{"formula": "CsRb₃AuICl₂", "sg": "Pm", "xc": "TM", "volume [Å³/atom]": 41.5}
{"formula": "ordered Sn₀.₄Si₀.₁Ge₀.₅", "sg": "R3m", "xc": "PET-OMAD-S (machine-learned potential)", "volume [Å³/atom]": 27.0}
{"formula": "AmSiBO₅", "sg": "P3₁", "xc": "DFT (r2SCAN)", "volume [Å³/atom]": 11.1}
{"formula": "LaTiOSe₂", "sg": "C2/m", "xc": "DFT (r2SCAN)", "volume [Å³/atom]": 19.8}
{"formula": "Cs3Pu3SbSe8", "sg": "R-3m", "xc": "r2SCAN+rVV10", "volume [Å³/atom]": 34.8}
{"formula": "Na₃NiIn₂O₆", "sg": "C2/m", "xc": "r2SCAN+U", "volume [Å³/atom]": 11.6}
{"formula": "SnTe", "sg": "R3m", "experimental value": "SnTe (Fm-3m): volume = 31.45 Å³/atom (diffraction)", "xc": "WC", "volume [Å³/atom]": 31.2}
{"formula": "In2GaI3", "sg": "Immm", "xc": "r2SCAN+rVV10", "volume [Å³/atom]": 38.5}
{"formula": "MnTaSe₃", "sg": "P2₁/m", "case": "at 2 gigapascals", "xc": "rVV10", "volume [Å³/atom]": 20.4}
{"formula": "IrRhPt₄Al₈", "sg": "P2/m", "xc": "DFT (r2SCAN)", "volume [Å³/atom]": 15.1}
{"formula": "Sr₄SnTe₅", "sg": "I4/mmm", "case": "under uniaxial strain of -0.75% in the [001] direction", "xc": "WC", "volume [Å³/atom]": 35.1}
{"formula": "AgInP₄S₆", "sg": "P3", "xc": "DFT (r2SCAN)", "volume [Å³/atom]": 26.2}